Calculated properties

1. FeSi2 (space group Cmce), at 2 GPa: HSE06 calculated lowest direct bandgap 1.784 eV, mh* (harmonic average over directions) 0.265 m0 [measured: FeSi2 (Cmce) at ambient pressure: hole mass = 0.9 m_e (multi-band fit to Udono's measured conductivity); FeSi2 (beta, Cmce) at ambient pressure: smallest direct gap = 0.85 eV (optical)]
2. La3AlTiSe7 (space group P63): r²SCAN+rVV10 net spin moment 0.2 Bohr magnetons per atom
3. (001)-oriented SrFeF5 surface (space group P21/c), terminated by F over F and F, from the bulk band edges: HSE06 surface IP 10.1 eV
4. Ba2ZnIrO6 (space group Fm-3m): r²SCAN shifted to the HSE06 gap direct absorption coefficient at 589 nm 0.88 per μm, ideal PCE at 0.5 μm absorber thickness (direct transitions only) 17.8 %
5. AgGa5Al4 (space group C2/m): r2SCAN Ag 4d partial density of states at the Fermi level per eV per Ag atom 0.067, Ga 4s partial density of states at the Fermi level per eV per Ga atom 0.091, Ga 4p partial density of states at the Fermi level per eV per Ga atom 0.27, Al 3p partial density of states at the Fermi level per eV per Al atom 0.20
6. C9H8N2O6 (space group P-1): r²SCAN+rVV10 valence-band hole effective mass at an angle of 10° to c 4.3 m0, hole mass 14° off [110] 7.4 m0
7. SrZnAs2O7 (space group P21/c): r2SCAN elastic shear modulus 33.7 GPa, modulus of elasticity 85.5 GPa, Poisson coefficient 0.27, mass per unit volume 4.55 g cm⁻³, bulk modulus of elasticity 61.0 GPa, universal anisotropy index A^U 0.43
8. a-Si–As–Se (32 at.% Si, 24 at.% As and 44 at.% Se): r²SCAN+rVV10 (remark: a learned potential made the glass) dens. 3.51 g cm⁻³
9. Y10Ga3Si3 (space group P-62m): r2SCAN bulk modulus of elasticity 66.7 GPa
10. Sn5PbO8 (space group P-1): r²SCAN+rVV10 mass per unit volume 6.597 g cm⁻³, avg. NN distance rNN 2.073 Å, length of lattice vector a 4.897 Å, b lattice parameter 5.852 Å, cell parameter along the c axis 8.187 Å, mean nearest-neighbour (NN) distance of tin for a coordination number of 3 2.085 Å
11. RbPdCr2O8 (space group P-3): r2SCAN EFG tensor eigenvalue Vzz for Rb 2.10 ×10²¹ V/m², ηQ(Rb) 0.20, absolute value of eQV_zz/h at the rubidium nucleus 6.78 MHz, max. NQR freq. (Rb) 3.41 MHz, EFG tensor eigenvalue Vzz for Cr 0.94 ×10²¹ V/m², ηQ(Cr) 0.26
12. NbCrGaC (space group P-3m1): r2SCAN 4d-projected electron count per Nb site in the occupied bands 4.1, band center ε_4d − EF of occupied Nb states -3.28 eV, 3d-projected electron count per Cr site in the occupied bands 4.9, band center ε_3d − EF of occupied Cr states -2.41 eV, 4s-projected electron count per Ga site in the occupied bands 1.2, band center ε_4s − EF of occupied Ga states -6.23 eV
13. Mg4ZnO5 (space group C2/m): r2SCAN E_above_hull 18 meV atom⁻¹, E_coh per atom 4.94 eV per atom, mass per unit volume 4.30 g cm⁻³
14. RuIn3 (space group P42/mnm), +3% (110) biaxial strain: r2SCAN atomic volume 23 Å³/atom
15. Mg3HgS4 (space group P-43m), +1% (110) biaxial strain: r2SCAN wavenumber of the lowest-lying optical phonon at the Brillouin zone centre (negative if imaginary) 56.63 cm⁻¹, average high-frequency dielectric constant 4.627, n∞ (orientational average) 2.151
16. NaMnFe2(PO4)3 (space group C2/c): r²SCAN+U Pugh's ratio B/G 2.07, longitudinal sound velocity vL 6.97 km/s, shear wave velocity 3.78 km/s, average elastic wave velocity vm 4.22 km/s, θ_Debye 555 K, κ_min 1.6 W m-1 K-1
17. C20H10N4S2 (space group P-1): HSE06+D3(BJ) (remark: doubtful: it includes the strain energy of another functional's geometry) formation energy from the elements 0.1 eV per atom
18. cubic GaAs (111)B with a trigonal Nd2O3 (0001) overlayer: r²SCAN+rVV10 W_sep 1.10 J/m², shortest interfacial contact distance 1.81 Å, interfacial dipole shift -0.948 eV
19. Sr3In4Ge4 (space group Immm): r2SCAN (remark: elastically unstable) single-crystal elastic constant C11 71.1 GPa, single-crystal elastic constant C12 42.7 GPa, single-crystal elastic constant C13 27.7 GPa, single-crystal elastic constant C22 58.7 GPa, single-crystal elastic constant C23 34.2 GPa, single-crystal elastic constant C33 70.1 GPa
20. CaMg3O4 (space group Pmmm): r2SCAN root-mean-square displacement of Ca along one axis at 0 K 0.041 Å, root-mean-square displacement of Mg along one axis at 0 K 0.051 Å, root-mean-square displacement of O along one axis at 0 K 0.055 Å
21. Sr2AsI (space group R-3m), +3% uniaxial strain along [1-100]: evGW0@r²SCAN calculated E_gap 2.6 eV
22. Pd5HgSe (space group P4/mmm): r2SCAN Pd 4d partial density of states at the Fermi level per eV per Pd atom 0.29, Hg 5d partial density of states at the Fermi level per eV per Hg atom 0.013, Se 4p partial density of states at the Fermi level per eV per Se atom 0.47
23. Zr4GaPN2 (space group P-6m2), (11-20) surface, 6.6 Å film: HSE06 work function φ 3.0 eV
24. (0001)-oriented LaTiSbO6 surface (space group P-31c), terminated by a half layer of La over 3 O: r2SCAN surface relaxation Δz of the outer La atoms (relative to the slab center, outward positive) -0.57 Å